Computed values

| Formula | Symmetry | System | Theory | Remark | Mean atomic volume [A^3/atom] | expt. |
|---|---|---|---|---|---|---|
| HgTe | P63/mmc | - | AM05 | doubtful: it relaxed to a cell whose proportions differ from the given one's by over 8% | 35.5 | HgTe (F-43m): volume 33.85 Å³/atom (diffraction) |
| Ag6HgF8 | R-3 | - | r2SCAN | - | 14.7 | - |
| Sn<sub>5</sub>Se<sub>6</sub> | C2/m, monoclinic | - | r2SCAN | - | 27.7 | - |
| Mn<sub>2</sub>BiSrO<sub>6</sub> | I4mm, tetragonal | - | r2SCAN+rVV10 | - | 11.5 | - |
| In2Al2N3As | Pm | - | HSE06 | - | 15.4 | - |
| GaScI | P-3m1, trigonal | - | r2SCAN+rVV10 | - | 25.8 | - |
| RbHTe | P21/m | - | TM | - | 32.8 | - |
| PbAs<sub>2</sub>O<sub>6</sub> | P-31m, trigonal | - | r2SCAN | - | 12.8 | - |
| NiYF<sub>5</sub> | C2/c, monoclinic | - | r2SCAN+U | - | 14.3 | - |
| NiPr<sub>2</sub>BaO<sub>5</sub> | Immm, orthorhombic | - | r2SCAN | - | 15.1 | volume 14.85 Å³/atom (diffraction) |
| Ga<sub>4</sub>Zn<sub>7</sub>Ca<sub>3</sub> | C2/m, monoclinic | - | r2SCAN | - | 18.3 | - |
| D03 AlCu<sub>3</sub> | - | +2% isotropic strain within the (111) plane | PET-OMat-S (machine-learned potential) | - | 12.8 | - |
| MgTi2Cu3 | P4/mmm | - | SOGGA | - | 14.3 | - |
| Pd<sub>6</sub>HfMg | P4/mmm, tetragonal | - | r2SCAN | - | 15.5 | - |
| AgAlOSe | P4/nmm | - | r2SCAN+rVV10 | - | 15.2 | - |
| MoCrF<sub>5</sub> | P2<sub>1</sub>/c, monoclinic | - | r2SCAN+U | - | 14.7 | - |
| B<sub>0.933</sub>Ru<sub>0.067</sub>As | F-43m, cubic | random mixed crystal | r2SCAN | - | 14.1 | - |
| Cm<sub>2</sub>Ti<sub>2</sub>O<sub>5</sub>S<sub>2</sub> | I4/mmm, tetragonal | - | r2SCAN | - | 15.4 | - |
| Pd2TiMgSb2 | I-42d | - | r2SCAN | - | 20.2 | - |
| ordered ZnS<sub>0.5</sub>Se<sub>0.25</sub>Te<sub>0.25</sub> | Pm, monoclinic | -0.8% isotropic strain within the (001) plane | r2SCAN | - | 22.3 | - |
| Mg3HgSe4 | Pmn21 | - | r2SCAN+rVV10 | - | 26.8 | - |
| PuI<sub>2</sub>F<sub>4</sub> | P-1, triclinic | - | r2SCAN+rVV10 | - | 22.4 | - |
| LaCaBa<sub>10</sub> | I4/mmm, tetragonal | - | r2SCAN | - | 59.8 | - |
| RbLiFe2O4 | Pna21 | - | r2SCAN+U | - | 15.2 | - |
| Hf5Fe6Al | Immm | - | r2SCAN | - | 14.6 | - |
| Ga<sub>3</sub>ZnLa | I-4m2, tetragonal | - | PBEsol | - | 19.3 | - |
| K<sub>4</sub>H<sub>2</sub>O<sub>2</sub>BrCl | Pm, monoclinic | - | SevenNet-l3i5 (machine-learned potential) | - | 23.2 | - |
| PdCs<sub>3</sub>Br<sub>5</sub> | P4/mbm, tetragonal | - | r2SCAN+rVV10 | - | 38.5 | - |
| WTa<sub>6</sub> | C2/m, monoclinic | - | r2SCAN | - | 17.8 | - |
| chalcopyrite TlCuTe<sub>2</sub> | - | - | r2SCAN+SOC | - | 31.3 | - |
| KCaInSe3 | Cmcm | - | r2SCAN+rVV10 | - | 29.6 | - |
| PuThCl<sub>6</sub> | R-3, rhombohedral | - | r2SCAN+rVV10 | - | 30.6 | - |